Simulation summary

Q: What does r²SCAN give for the (0001) surface of Hf2Te3 in R-3?
A: The work function is 3.47 eV.

Q: What does r²SCAN give for the (010) surface of Ti4Mo3 in Cm (6.3 Å film)?
A: The work function is 3.59 eV.

Q: What does r²SCAN give for the (12-32) surface of Ti6LiN7 in R-3?
A: The work function is 2.96 eV.

Q: What does r²SCAN give for the (10-14) surface of PaLaC2 in R-3m?
A: The work function is 2.66 eV.

Q: What does MS-B86bl give for the (001) surface of CrHf2N3 in I4/mmm (19.7 Å thick)?
A: The work function is 1.86 eV.

Q: What does DFT-LDA give for the (001) surface of FeSi2 in P4/mmm (15.3 Å film)?
A: The work function is 5.65 eV.
Experimentally, FeSi2 (Cmce) has a work function of 4.7 eV (film, ultraviolet photoelectron spectroscopy).

Task: estimate the GGA-PBEsol result for a film with its surfaces parallel to the (010) planes of BiIn (thickness: approx. 8 Å, indexing: ordered cell, substitution: Tl for outermost In).
Answer: work function 4.23 eV

Q: What does EV93 give for the (001) surface of Sc3Te4 in C2/m (6.3 Å thick)?
A: The work function is 4.38 eV.

Q: What does r²SCAN give for the (111) surface of U2PdS4 in Fdd2 (a half-occupied layer of U termination above PdS)?
A: The work function is 3.71 eV.

Task: estimate the r2SCAN+SOC result for the (110) surface of Sc4Ru3Si in P4/mmm (4.6 Å film).
Answer: work function 4.28 eV

Q: What does r2SCAN+rVV10 give for the (001) surface of LaCuSb2 in P4/nmm (ending in La over Sb)?
A: The work function is 2.20 eV.

Task: estimate the r2SCAN+rVV10 result for the (0001) surface of Au2K in P6/mmm.
Answer: work function 1.67 eV

Q: What does r²SCAN give for the (010) surface of Sn3CuAu2 in Cmcm (11.2 Å thick) (remark: doubtful)?
A: The work function is 4.40 eV.

Task: estimate the r²SCAN result for the (11-1) surface of Pd5As in C2/m (ending in Pd over Pd and Pd).
Answer: work function 4.60 eV

Task: estimate the r²SCAN result for the (011) surface of Al5Rh6Mg in Immm (Mg termination above Rh).
Answer: work function 3.53 eV

Q: What does r²SCAN give for the (100) surface of Sr2Rh3IrSb4 in P-4m2 (ending in SrRhIrSb2 over SrRh2Sb2)?
A: The work function is 3.89 eV.

Task: estimate the GGA-PBEsol result for the (110) surface of FeMnTa2 in Fm-3m (4.3 Å thick).
Answer: work function 4.50 eV

Task: estimate the r²SCAN result for the (101) surface of CaMnFeP2 in I-4m2 (ending in P over Fe).
Answer: work function 4.54 eV

Task: estimate the vdW-DF2 result for a substitutional Te impurity at the S site (Te_{S}) (next to 3 Sn) in a sheet of Sn2TaS4Se2 (1/12 substitution) (remark: doubtful).
Answer: work function 5.71 eV

Task: estimate the HSE result for a film with its surfaces parallel to the (11-20) planes of CoRuNb (thickness ≈ 8 Å, Cu substituted for the outermost Co).
Answer: work function 4.98 eV

Q: What does r²SCAN give for the (110) surface of GaAg2PdF6 in P-1 (12.9 Å thick) (remark: doubtful: the cells may differ in a second way, such as a distortion that only some of them made, so their differences needn't come from the stated change)?
A: The work function is 6.27 eV.

Task: estimate the r²SCAN result for the (10-11) surface of Ni3Mg2P in R-3m (Ni2P termination above Mg).
Answer: work function 4.69 eV

Q: What does r²SCAN give for the (110) surface of CaVO3 in C2/m (ending in Ca over 2 O)?
A: The work function is 2.79 eV.

Q: What does r²SCAN give for the (11-22) surface of Ti6N in P-31c?
A: The work function is 4.05 eV.

Task: estimate the r²SCAN result for the (112) surface of MoMn4OsZn2C in Pmmm.
Answer: work function 4.76 eV

Q: What does PBEsol+SOC give for a (010) film of LuNi (about 8 Å thick, with Sc for the outermost Lu)?
A: The work function is 3.80 eV.

Task: estimate the r²SCAN result for the (110) surface of Ca5Zn3 in I4/mcm (ending in 2 Ca over Ca2Zn2).
Answer: work function 2.95 eV

Q: What does r2SCAN+rVV10+SOC give for the (10-10) surface of Sc6RuP2 in P-62m (6.2 Å film)?
A: The work function is 3.10 eV.

Q: What does GGA-PBEsol give for a film with its surfaces parallel to the (10-10) planes of SnPtSc (thickness ≈ 8 Å, Cu substituted for the outermost Pt)?
A: The work function is 4.57 eV.

Q: What does r²SCAN give for the (110) surface of InAgY4 in P4/mmm (5.0 Å thick)?
A: The work function is 3.15 eV.

Task: estimate the r²SCAN result for the (001) surface of Fe6SnSi in P4/mmm (ending in FeSn over 2 Fe).
Answer: work function 4.47 eV

Task: estimate the r²SCAN result for the (10-11) surface of Fe3Ge2 in R-3m (FeGe termination above Ge).
Answer: work function 4.63 eV